DFT results

formula & symmetry & system & method & remark & average volume per atom [A^3/atom] & measured \\
\hline
Rh10 Sc1 Zr1 & C2/m, monoclinic & - & HSEsol & - & 14.1 & - \\
KCoO2 & P4/nmm & +1% biaxial strain in the (001) plane & DFT (PBEsol) & not the ground state & 14.3 & unstrained KCoO2 (P4/nmm): volume = 14.36 Å³/atom (diffraction) \\
HfZrMo2O10 & P-1 & - & MACE-MPA-0 (machine-learned potential) & - & 17.4 & - \\
Au1 Ba2 Cu1 & R3m, rhombohedral & -2.4% uniaxial strain parallel to [1-100] & DFT (PBEsol) & - & 35.7 & - \\
Be2 S1 Te3 Zn2 & Pmm2, orthorhombic & 1.5 GPa & DFT (PBEsol) & - & 22.1 & - \\
Ba3 Cr2 O9 Pu1 & P-3m1, trigonal & - & r2SCAN+U & - & 13.5 & - \\
I1 O6 Ru1 Sr2 & P-1, triclinic & - & DFT (r2SCAN) & - & 16.0 & - \\
Ag1 Cs1 H2 I4 & I422, tetragonal & - & DFT-LDA & - & 30.1 & - \\
Al1 Sc1 Se5 Zr1 & P-1, triclinic & - & r2SCAN+rVV10 & - & 25.5 & - \\
Ti4C3As2 & R-3m & - & DFT (r2SCAN) & - & 14.0 & - \\
WMo2S5Te & P3m1 & +0.5% biaxial strain in the (0001) plane & DFT-LDA & - & 18.0 & - \\
ZrTaCr4 & F-43m & - & DFT (r2SCAN) & - & 14.3 & - \\
Mg6Rh2Pt & P-3m1 & +2% biaxial strain in the (0001) plane & DFT (r2SCAN) & - & 17.1 & - \\
Ni2 Sc1 Si3 & I4/mmm, tetragonal & +1% uniaxial strain parallel to [100] & DFT (PBEsol) & - & 14.0 & - \\
Sc3 Si3 Zn2 & Cmcm, orthorhombic & - & DFT (r2SCAN) & - & 16.9 & - \\
F5 Fr3 Na2 & I4/mmm, tetragonal & - & DFT (r2SCAN) & - & 22.3 & - \\
B2 Dy1 Rh3 & P6/mmm, hexagonal & - & DFT (r2SCAN) & - & 13.0 & - \\
W3C (tritungsten carbide) & Pnma, orthorhombic & - & r2SCAN+rVV10 & - & 12.9 & - \\
ordered Ti2Ga2.5Al0.5 & P4/m, tetragonal & - & DFT (r2SCAN) & - & 15.6 & - \\
Ti6TlInN2 & P4/mmm & 2 + 2 superlattice & DFT (r2SCAN) & - & 14.7 & - \\
Ga7 N2 P5 & R3m, rhombohedral & - & DFT (r2SCAN) & - & 17.6 & - \\
As4 Co4 Y3 & Immm, orthorhombic & - & PET-OMat-S (machine-learned potential) & - & 17.1 & - \\
Mg4Ag3Al & P4/mmm & - & hybrid DFT (HSE06) & - & 18.6 & - \\
ordered Ba0.5Sr0.5In2 & Imm2, orthorhombic & - & DFT (r2SCAN) & - & 31.3 & - \\